Compound & Symmetry & System & experiment & Functional & Cell volume per atom [A^3/atom] \\
\hline
Pb3Y4F18 & I-43m & - & - & r²SCAN & 13.3 \\
CaO & - & uniaxially strained by -2.4% along [110] & unstrained CaO (Fm-3m): volume 13.91 Å³/atom (diffraction) & HSE06 & 13.6 \\
SrCu$_2$SiS$_4$ & P$\bar{4}$2c, #112 & pressurized to 6 GPa & - & r²SCAN & 19.6 \\
Sc$_3$AlB & Pm$\bar{3}$m, #221 & - & - & r²SCAN & 20.0 \\
C$_4$H$_{10}$N$_{12}$O$_8$ & C2/c, #15 & - & volume 10.27 Å³/atom (296 K, diffraction) & r2SCAN+rVV10 & 9.6 \\
AgVO3 & R-3c & - & AgVO3 (C2/c): volume 14.08 Å³/atom (diffraction) & r²SCAN & 10.6 \\
Co$_9$FeO$_{20}$ & P$\bar{1}$, #2 & - & - & r2SCAN+U+rVV10 & 10.0 \\
Ge$_7$Si$_2$C & R3m, #160 & - & - & PET-MAD-S 1.6 (machine-learned potential) & 19.9 \\
HfTaNbAu & F$\bar{4}$3m, #216 & - & - & LDA & 17.5 \\
ordered In$_{0.875}$Ga$_{0.125}$Se$_{0.5}$S$_{0.5}$ & P3m1, #156 & pressurized to 2 GPa & - & r2SCAN+D3(BJ) & 25.8 \\
Ra$_2$SH$_2$ & I4/mmm, #139 & - & - & vdW-DF2 & 26.9 \\
Ti$_6$Al$_2$C & Fm$\bar{3}$m, #225 & - & - & SevenNet-0 (machine-learned potential) & 15.5 \\